We ran r2SCAN meta-GGA on tetragonal LaPuCd₂Sb₂O₂ in P4mm, #99 and found that its cohesive energy is 4.28 eV atom⁻¹, its mass per unit volume is 8.08 g/cm3 and its ΔHf (incl. SOC) is -1.765 eV atom⁻¹. When mobile electrons in rhombohedral CaPdF₆ in R3̄, #148 is calculated with HSE06 + SOC (remark: The electrons are so heavy that they may hop rather than move in bands, which the calculation assumes), the 600 K Seebeck coefficient when doped to 1e+18 carriers per cubic centimeter is -868 μV K⁻¹, the 600 K Seebeck coefficient when doped to 1e+19 carriers per cubic centimeter is -670 μV K⁻¹, the 600 K Seebeck coefficient when doped to 1e+20 carriers per cubic centimeter is -472 μV K⁻¹ and the 600 K Seebeck coefficient when doped to 1e+21 carriers per cubic centimeter is -273 μV K⁻¹. We ran r2SCAN+rVV10 on PrHoH2Br4 in P-6m2 and found that its average volume per atom is 23.1 Å³ per atom. We ran r2SCAN meta-GGA on TiMoSb4 in Cm and found that its DOS at EF with SOC is 0.13 per eV per atom. We ran r2SCAN+rVV10 with HSE06 band edges on interstitial Pd in BaPdS2 in Cmcm (remark: further charges may be stable) and found that its (2+/0) defect level above the top of the valence band is 0.34 eV and its (2+/0) defect level below the bottom of the conduction band is 0.85 eV. We ran HSE06 hybrid DFT on tetragonal yttrium niobate in I4₁/amd, #141 and found that its average volume per atom is 14.5 Å³ per atom. Experimentally, YNbO4 (C2/c) has a volume of 12.36 Å³/atom (diffraction). We ran r2SCAN meta-GGA on orthorhombic SrNiCuAl₅ in Imm2, #44 and found that its mean imaginary part of the interband dielectric function from 800 to 2500 nm is 26. We ran r2SCAN meta-GGA on orthorhombic Ca₂Mg₅Zn₅ in Pmmm, #47 (remark: metallic, and in good metals electrons carry most of the heat) and found that its Pugh's ductility index (B/G) is 1.28, its longitudinal sound velocity is 5.17 km/s, its transverse wave speed cT is 3.19 km/s, its vm is 3.52 km/s, its Debye temperature is 380 K and its κL,min is 0.85 W m⁻¹ K⁻¹. When monoclinic K₂MgZrSe₄ in P2/m, #10 is calculated with r2SCAN+rVV10, the me* is 0.60 m0. When hexagonal Zr₂N₂Te in P6₃/mmc, #194 (-2% equibiaxial strain in (0001)) is calculated with HSE06 hybrid DFT, the DOS near EF (about ±0.2 eV) is 0.075 states/eV per atom, the strain energy per atom is 12.86 meV atom⁻¹ and the average in-plane stress (tensile positive) is -6.547 GPa. When Al₂O₃ (011̄2) (corundum structure) covered by Bi (0001) is calculated with r2SCAN+rVV10 with HSE06 band edges, the φBn is 4.40 eV. We ran SevenNet-0+D3(BJ) (machine-learned potential) on monoclinic Cd₄Hg₂Se₂Te₃S in C2, #5 and found that its Voigt–Reuss–Hill shear modulus is 8.24 GPa, its E_Hill is 23.26 GPa, its maximum zone-centre phonon frequency ω_max of the modelled cell is 243.1 cm⁻¹, its excess enthalpy over a mechanical mixture of Imm2 Cd₂HgSeTe₂ and Imm2 Cd₂HgSeS₂ is 11.72 meV atom⁻¹, its isotropic Poisson ratio (VRH) is 0.412 and its longitudinal sound speed in the polycrystalline material is 2.948 km/s. We ran r2SCAN meta-GGA on monoclinic copper niobate in P2₁/c, #14 (at a temperature of 300 K) and found that its lattice thermal conductivity (κl) along [100] is 5.7 W m⁻¹ K⁻¹, its lattice contribution to the b-axis thermal conductivity is 2.8 W m⁻¹ K⁻¹ and its κL along c is 3.6 W m⁻¹ K⁻¹. When rhombohedral Sc₄PtNi₂Al in R3̄m, #166 is calculated with DFT (PBEsol), the lowest zone-center optical phonon frequency (negative if imaginary) is 51.25 cm⁻¹. When tetragonal ScHfP₂ in P4/mmm, #123 is calculated with DFT-LDA, the ΔHf is -1.53 eV atom⁻¹. When TlGaTe2 in I4/mcm is calculated with r2SCAN+rVV10, the −ΔE_rxn for O₂ uptake is 5.54 eV per molecule and the relative mass taken up as O₂ in the first step is 4.5 %. We ran r2SCAN meta-GGA on rhombohedral Hf₂V₃Cr in R3̄m, #166 and found that its real relative permittivity (n² − k²) at 633 nm is -1.6 and its imaginary part of the dielectric function at 633 nm is 37. When rhombohedral HgCdI₂ in R3m, #160 is calculated with r2SCAN+rVV10, the average volume per atom is 36.4 Å³ per atom. We ran r2SCAN meta-GGA on alpha-hafnium oxide phosphate and found that its shear modulus G is 55.2 GPa, its Young's modulus E is 138 GPa, its lateral contraction ratio ν is 0.25, its mass per unit volume is 5.51 g/cm3, its modulus of hydrostatic compression is 70.4 GPa and its universal anisotropic index is 2.5. We ran r2SCANh on orthorhombic ErBiW₂O₉ in Pnma, #62 and found that its ΔHf is -2.50 eV atom⁻¹. When RbCl (100) deposited on RuSi (100) is calculated with r2SCAN+rVV10, the W_sep is 0.817 J m-2, the minimum interfacial distance is 2.56 Å and the interface dipole Δ is -1.85 eV. We ran r2SCAN + SOC on rhombohedral CdAlAsSe in R3m, #160 and found that its intrinsic carrier conc. (T = 900 K) is 1.1e+15 cm^-3. When Ni20Al3B6 in Fm-3m is calculated with r2SCAN meta-GGA, the single-crystal elastic constant C11 is 361 GPa, the single-crystal elastic constant C12 is 178 GPa and the single-crystal elastic constant C44 is 105 GPa. We ran r2SCAN meta-GGA on orthorhombic LiBaPuS₃ in Cmcm, #63 and found that its magnitude of the Ba quadrupole coupling constant is 10.0 MHz and its highest ν_NQR(Ba) is 5.18 MHz. We ran r2SCAN meta-GGA on monoclinic CaYCuO₃ in P2₁/m, #11 and found that its calculated direct band gap is 3.11 eV. When orthorhombic La₂GaAlSi₄ in Amm2, #38 is calculated with optB88-vdW, the DOS near EF (about ±0.4 eV) is 0.435 states/eV per atom. We ran r2SCAN meta-GGA on orthorhombic Ni₁₄IrGa in Amm2, #38 and found that its DOS at EF with SOC is 1.13 per eV per atom. We ran r2SCAN meta-GGA on TiTaNiPd in P4mm and found that its magnitude of the Ta quadrupole coupling constant is 900 MHz, its highest ν_NQR(Ta) is 193 MHz, its main component Vzz of the EFG tensor at Ni is -4.86 ×10²¹ V/m², its η of the EFG at Ni is 0.00, its magnitude of the Ni quadrupole coupling constant is 19.1 MHz and its highest ν_NQR(Ni) is 9.53 MHz. When rhombohedral KPbLaSn₂Te₅ in R3m, #160 (temperature: 600, bands: hse06, carriers: electrons, doping: 19) is calculated with r2SCAN's bands fitted to HSE06's (with spin-orbit coupling), the bandgap of the input band structure (HSE06 with SOC) is 0.60 eV. We ran r2SCAN meta-GGA on Hg3S2F2 in I213 and found that its static k value is 22.9. When Ba3(CN2)2 in Immm is calculated with r2SCAN meta-GGA, the N_5d(EF) of Ba in states/(eV·Ba atom) is 0.21, the N_2p(EF) of C in states/(eV·C atom) is 0.044 and the N_2p(EF) of N in states/(eV·N atom) is 0.023. We ran r2SCAN meta-GGA on monoclinic Ca₃Au₃Al₈ in C2/m, #12 and found that its L* value is 81, its a* is 2, its CIELAB b* is 0.00 and its CIELAB chroma C* is 2.